Calculated properties

[GGA-PBE] ordered In₀.₅Ga₀.₅N [P3m1]: calculated E_gap = 0.41 eV; vs experiment: In0.5Ga0.5N (alloy, wurtzite, P63mc): band gap 1.75 eV (film, 295 K, optical absorption)
[PET-OMat-S (machine-learned potential)] Al3InP4 [P-43m]: excess enthalpy over a mechanical mixture of F4̄3m InP and F4̄3m AlP = 9.606 meV per atom
[r²SCAN+rVV10] ZnCN₂ [R3̄m]: atomic volume = 10.5 Å³/atom; vs experiment: ZnCN2 (I-42d): volume 13.16 Å³/atom (293 K, diffraction)
[PET-OMAD-S (machine-learned potential)] In4P3As [P-43m]: empirically estimated Vickers hardness = 4.520 GPa, longitudinal wave speed cL in a polycrystal = 4.517 km s⁻¹, transverse sound velocity vt of the polycrystalline aggregate = 2.449 km s⁻¹, Debye temperature (elastic) = 274.3 K
[LDA] GeCr₂SiTe₆ [R3], two-dimensional crystal, 1L nanosheet: cleavage energy = 0.20 J m⁻²
[PBEsol, from the Fermi surface] Lu₂Ir₂Be [Immm]: ⟨ωp⟩ = 4.14 eV
[r²SCAN+rVV10] CsKPt2Te4 [Cm]: atomic volume = 32.1 Å³/atom
[PBE+D3(BJ)] Pt3Se4Te2 [P3m1], sheet, 2 layers: cleavage energy = 0.81 J m⁻²
[r²SCAN] MnSiB [Fdd2]: ΔEf = -0.07 eV/atom
[r²SCAN] Ca₃Zn₆Ga₂N₈ [P3m1]: ΔEf = -0.52 eV/atom
[PBEsol+DMFT at 600 K with a fixed double counting, paramagnetic] ZrCo4Ge2 [P42/mnm], double counting: fixed, kelvin: 600: DMFT bandgap Eg in the PM phase = 0.0 eV, DMFT mass enhancement = 1.6, coefficient of the T-linear electronic heat capacity per formula unit in DMFT = 41.7 mJ/(mol K²), largest screened local moment along one axis from paramagnetic DMFT = 0.4 μ_B, largest unscreened (instantaneous) local moment along one axis within DMFT = 1.49 μ_B
[HSE] Sr2CrNbO6 [Fm-3m]: atomic volume = 12.2 Å³/atom
[PW91] PtCu₂Al [Fm3̄m]: electronic density of states near the Fermi level (within about 0.2 eV) = 0.327 states/eV per atom, avg. Fermi velocity vF = 10.12 10⁵ m/s
[r²SCAN+D3(BJ)] ZrPt₂Se₃Te₃ [Cm], two-dimensional crystal, layer count 2: cleavage energy = 0.43 J m⁻²
[HSE] Na4MgSi2Se6 [C2]: calculated E_gap = 3.75 eV; vs experiment: band gap 2.85 eV (UV-vis-NIR diffuse reflectance)
[G0W0 with spin-orbit coupling] YAs₂O₄I [Amm2]: calculated E_gap = 3.45 eV
[r²SCAN] Mn₃FeSb₄ [Cmce]: max. atomic moment = 3.81 μ_B, net magnetization = 0.95 T, Fermi-level spin polarization magnitude = 3 %, energy of the lowest non-ferromagnetic order relative to the ferromagnetic state = 71 meV per magnetic atom
[r²SCAN] rock-salt ZrC [Fm-3m]: total EPC strength λ = 0.194, electron mean free path λ (300 K) = 20.97 nm
[LDA] Y₂C [R3̄m], (0001)-plane biaxial strain: +1.5%: atomic volume = 22.1 Å³/atom; vs experiment: unstrained Y2C (R-3m): volume 22.71 Å³/atom (diffraction)
[r²SCAN+rVV10] Cs₂WO₄ [Pnma]: calculated E_gap = 5.60 eV
[r²SCAN+rVV10] CsBiTe4 [P4/nbm]: first-step O₂ uptake by mass = 4.7 %
[PBEsol+DMFT at 600 K] LiMnRuBr₆ [P312], double counting: following, kelvin: 600: magnetic-ion contribution to the states at the poorer edge of that gap = 75 %
[r²SCAN] K₂Sr₂W₃O₁₂ [P1]: total magnetic moment per atom = 0.00 Bohr magnetons per atom
[r²SCAN] PTeO₃F₃ [P4₁]: ρ_calc = 3.02 g cm⁻³, energy relative to competing phases = 6 meV per atom, atomization energy per atom = 4.24 eV/atom
[r²SCAN+rVV10] Bi4Ti3O12 [Fmm2]: ρ_calc = 7.97 g cm⁻³, energy relative to competing phases = 17 meV per atom, atomization energy per atom = 5.45 eV/atom; vs experiment: density 7850 kg/m³
[r²SCAN+rVV10] K₃AuO [Pm3̄m]: pressure derivative of the average refractive index (dn/dP) = 17.22 10⁻³ per GPa, largest stress-optical coefficient = 64.97 per TPa, highest AO figure of merit for longitudinal acoustic waves = 53.63 10⁻¹⁵ s³/kg, largest Brillouin scattering figure of merit n⁷p²/ρv = 26.0 10⁻⁹ m² s/kg
[r²SCAN] HfBeAs₂ [P3m1]: total magnetic moment per atom = 0.00 Bohr magnetons per atom
[GGA-PBEsol] 3R-CuGaO₂: arithmetic mean of the Voigt and Reuss shear moduli = 61.38 GPa, E_Hill = 164.0 GPa, C11 = 243.3 GPa, C12 = 86.85 GPa, C13 = 107.0 GPa, C33 = 496.9 GPa
[GGA-PBE] CsNaFe₂O₄ [P2₁]: calculated E_gap = 1.66 eV
[HSEsol] Cs2AgCl4 [Cmce]: calculated lowest direct bandgap = 1.35 eV, ρ_calc = 3.77 g cm⁻³, energy relative to competing phases = -4 meV per atom
[WC] fcc Ir [Fm-3m], +1.8% shear strain between [001] and [110]: electronic density of states near the Fermi level (within about 0.2 eV) = 0.896 states/eV per atom, avg. Fermi velocity vF = 7.982 10⁵ m/s, unscreened plasma energy averaged over polarisation directions = 10.78 eV, bulk resistivity × MFP, directional mean = 3.654 10⁻¹⁶ Ω m²; vs experiment: Ir (Fm-3m): product of resistivity and mean free path 3.8 10⁻¹⁶ Ω m² (film, 295 K, by Fuchs' model, Fuchs-Sondheimer fit of resistivity against thickness)
[HSE] Ac6NiI10 [P-1]: calculated lowest direct bandgap = 0.48 eV